Computed values

Compound & Symmetry & Case & Theory & Remark & Result & measured \\
\hline
AgPd2Te2 & C2/m, no. 12 & - & r2SCAN meta-GGA & - & elastic tensor component C11 106 GPa; elastic tensor component C12 89.8 GPa; elastic tensor component C13 47.5 GPa; elastic tensor component C22 105 GPa; elastic tensor component C23 48.5 GPa; elastic tensor component C33 36.9 GPa & - \\
Hf2TiIn & P4/mmm, no. 123 & - & r2SCAN meta-GGA & - & elastic tensor component C11 135 GPa; elastic tensor component C12 64.3 GPa; elastic tensor component C13 91.5 GPa; elastic tensor component C33 145 GPa; elastic tensor component C44 84.6 GPa; elastic tensor component C66 68.5 GPa & - \\
Mo3Si4 & I4/mmm, no. 139 & - & r2SCAN meta-GGA & - & absorption length at 30.4 nm (TDDFT) 13.8 nm; absorption length at 58.4 nm (TDDFT) 12.1 nm; reflectivity at 30.4 nm (TDDFT) 0.85 %; reflectivity at 58.4 nm (TDDFT) 43.5 % & - \\
YMgPd2Ga2 & P-3m1, no. 164 & - & r2SCAN meta-GGA & - & free-carrier plasma frequency 5.97 eV; RMS Fermi velocity 7.40 ×10⁵ m/s; ρλ 10.8 ×10⁻¹⁶ Ω m²; lowest free-carrier plasma energy 5.07 eV; maximum plasma frequency 6.37 eV; ρλ along the most favorable axis 9.71 ×10⁻¹⁶ Ω m² & - \\
Ca2ZrO4 & Pbca, no. 61 & - & r2SCAN meta-GGA & - & cell volume per atom 13.9 Å3/atom & - \\
RbGaZrCl6 & P-31c, no. 163 & - & r²SCAN+rVV10 & - & distance to the convex hull 72 meV atom⁻¹; cohesive energy of the solid 3.88 eV per atom; theoretical density 2.65 g/cc & - \\
Ag7AsS6 & P213, no. 198 & - & r2SCAN meta-GGA & - & enthalpy of formation -0.15 eV per atom & formation enthalpy = -201.9 kJ/mol, or -0.1495 eV/atom (powder, 298 K, EMF with solid electrolyte) \\
WSeS & P-3m1 & F on Se's site & r²SCAN+rVV10 with HSE06 band edges & - & E_ZPL (electron capture, initial charge +1) 0.85 eV; lattice reorganization energy λ (e⁻ capture, initial q = +1) 0.38 eV; average phonon energy ⟨ħω⟩ for electron trapping at a defect of charge +1 24 meV; Huang–Rhys factor S (lower bound, electron capture, q = +1) 15.6; classical nonradiative multiphonon (NMP) barrier for electron capture in charge state +1 0.15 eV; vertical emission energy for radiative electron capture by the +1 state 0.47 eV & - \\
RaV2F6 & P-31m, no. 162 & - & HSE06 hybrid DFT & - & calculated minimum direct band gap 3.09 eV; calculated band-gap energy (incl. SOC) 3.06 eV & - \\
BiGaTeO6 & P312 & Eu on Bi's site & r²SCAN with HSE06 band edges & further charges may be stable; Its formation energy is below zero at every Fermi level, so either the crystal takes up this defect in bulk, or a competing phase that would limit it isn't listed & ZPL (h⁺ capture at q = -1) 2.37 eV; Franck–Condon shift for hole capture at charge -1 0.43 eV; mean phonon energy ħω for hole capture at q = -1 68 meV; lower bound on the Huang–Rhys factor S for hole capture in charge state -1 6.4; classical barrier height E_b for nonradiative h⁺ capture at q = -1 2.16 eV; emission maximum assuming radiative hole capture by a center of charge -1 1.94 eV & - \\
Pr5Co19B6 & P6/mmm, no. 191 & - & r2SCAN meta-GGA & - & cell volume per atom 12.6 Å3/atom & volume = 12.56 Å³/atom (diffraction) \\
Ti2AgGa3 & Imm2, no. 44 & - & r2SCAN meta-GGA & - & free-carrier plasma frequency 2.21 eV; RMS Fermi velocity 2.96 ×10⁵ m/s; ρλ 32.5 ×10⁻¹⁶ Ω m²; lowest free-carrier plasma energy 1.71 eV; maximum plasma frequency 2.90 eV; ρλ along the most favorable axis 19.2 ×10⁻¹⁶ Ω m² & - \\